ordered Mg0.5Cd0.5Te [Cm]
functional: GGA-PBEsol
Cd–neighbour distance averaged over the 4 closest atoms: 2.814 Å
Mg–neighbour distance averaged over the 4 closest atoms: 2.788 Å

CdI2-type magnesium iodide, selenium-on-iodine substitution, 1 in 18
functional: HSEsol
calculated largest gap near E_F: 3.023 eV
calculated HOMO-LUMO gap: 1.386 eV
total magnetic moment per cell: 1 μ_B
maximum local spin moment: 0.460 μ_B

CsSb [P212121]
functional: r2SCAN+rVV10
frequency of the highest optical mode at q = 0 neglecting LO–TO splitting: 153 1/cm

CaC2-type strontium dicarbide, +2% uniaxial strain along [110]
functional: TPSS
total energy per atom referenced to zero strain: 1.846 meV per atom
axial stress under uniaxial loading (tensile positive): 1.546 GPa

KBr3 (potassium tribromide) [Pnma]
functional: r2SCAN+rVV10
volume per atom: 31.5 Å3/atom

Bi2Cd2S3I4 [P-3m1]
functional: HSE
calculated band gap E_g: 1.21 eV

RuIr [P4/mmm]
functional: GGA-PBE
volume per atom: 14.1 Å3/atom

ordered Mo0.5W0.5C [Pmc21], 2 + 2 superlattice
functional: GGA-PBEsol
calculated density: 12.34 g/cm3
average nearest-neighbor distance ⟨d_NN⟩: 2.183 Å
a: 2.818 Å
b-axis lattice constant: 5.791 Å
unit cell dimension c: 5.013 Å
W–neighbour distance averaged over the 6 closest atoms: 2.183 Å

B1 lead(II) sulfide
functional: GGA-PBE
ν_H: 0.260
longitudinal wave speed c_L in a polycrystal: 3.569 km/s
transverse sound velocity v_t of the polycrystalline aggregate: 2.032 km/s
Debye temperature (elastic): 224.1 K
experiment: Poisson's ratio 0.27 (295 K, Voigt-Reuss-Hill average of measured elastic constants), longitudinal speed of sound 3460 m/s, or 3.46 km/s (NaCl type), transverse speed of sound 2.05 km/s (from the shear modulus and density), Debye temperature 227 K (cubic, single crystal)

fcc aluminum, +1.6% biaxial strain in the (111) plane
functional: GGA-PBEsol
ab-plane ρ × λ: 4.898 10⁻¹⁶ Ω m²
ρ_0λ along c: 5.282 10⁻¹⁶ Ω m²
total energy per atom referenced to zero strain: 3.257 meV per atom
average in-plane normal stress (+ tensile, − compressive): 2.212 GPa

Cs3TaS4 [I-43m]
functional: HSE
calculated min. direct gap: 3.68 eV
calculated density: 3.83 g/cm3
E_compound − E_competing phases: 59 meV per atom

Tl2AgFeBr6 [I4/m]
functional: r2SCAN+rVV10
calculated density: 6.10 g/cm3
cohesive energy (E_coh): 2.92 eV atom⁻¹